- bismuth iron iridium oxide BiFeIrO6 (P-31c): r2SCAN+U net spin moment 0.11 μ_B/atom
- Rb2AgBi intermetallic (Cmcm): r2SCAN+rVV10 n(Bi 6p) per atom summed over filled states 4.5, normalized first moment of the occupied Bi 6p projected density of states about the VBM -0.77 eV
- TeSe3O (P1), N substitutional on Se: r2SCAN+rVV10, against HSE06's band edges acceptor ionization energy 0.69 eV, distance of the deepest charge transition level from the closer band edge 0.69 eV
- rubidium thallium plutonium oxide Rb2TlPuO6 (I4/mmm): r²SCAN enthalpy of formation -1.92 eV per atom
- Cs2SiGeH6 (Pm): HSE06+BSE lowest direct exciton binding energy 0.700 eV, E_X (lowest bright state) 2.478 eV
- AgSc(SeO4)2 (C2/m): r²SCAN gravimetric heat capacity at constant volume (298 K) 0.507 J/(g K)
- InBr2I (C2/m): rev-vdW-DF2 lowest zone-center optical phonon frequency (negative if imaginary) 22.39 cm⁻¹
- NiRh2Pt (P4/mmm): r2SCAN + SOC m_L(Pt) with spins along the c direction 0.060 μ_B
- epsilon-AuSn2: MACE-MPA-0 (machine-learned potential) volume 25.5 Å³ per atom; vs experimental value: volume 23.88 Å³/atom (diffraction)
- AgLiHgSiS4 (I-4), on the lattice of AgLiHgSiSe4: HSE (remark: without LO-TO splitting) maximum zone-center phonon frequency (no LO-TO splitting) 466 cm⁻¹
- Tb2CTe (P6_3/mmc): Boltzmann equation in r2SCAN (remark: without scattering by electrons; metallic, and in good metals electrons carry most of the heat; the lattice part leaves out scattering by electrons, so may be too high) κ_L anisotropy (max/min) at 300 K from the r²SCAN phonon BTE 1.05, smallest principal value of the lattice thermal conductivity tensor at 300 K from the Boltzmann transport equation with r²SCAN 5.42 W/mK, average lattice thermal conductivity at 300 K from the Boltzmann transport equation with r2SCAN 5.60 W/mK, average lattice thermal conductivity at 300 K for a grain size of 20 nm (r2SCAN) 2.96 W/mK
- Pb3CdS4 (Imma): GGA-PBEsol orientationally averaged effective hole mass (harmonic average) 0.214 mₑ, E − E(P4/mmm ordering) -11.45 meV per atom
- nickel zinc boride Ni4ZnB (Immm): r²SCAN absorptive part of the interband relative permittivity at 0.5 eV 121, absorptive part of the interband relative permittivity at 0.75 eV 72, absorptive part of the interband relative permittivity at 1 eV 51, absorptive part of the interband relative permittivity at 1.25 eV 36, absorptive part of the interband relative permittivity at 1.5 eV 25, absorptive part of the interband relative permittivity at 2 eV 15
- C10H8Br2CdN2 (C2/c): HSE computed electronic band gap 3.56 eV
- chromium dihydride (101) surface (I4/mmm), outermost layer H, subsurface Cr: r²SCAN E_surf 0.67 J/m²
- La3O2Se2 (C2/m): r²SCAN density of electronic states at ε_F 0.30 per eV per atom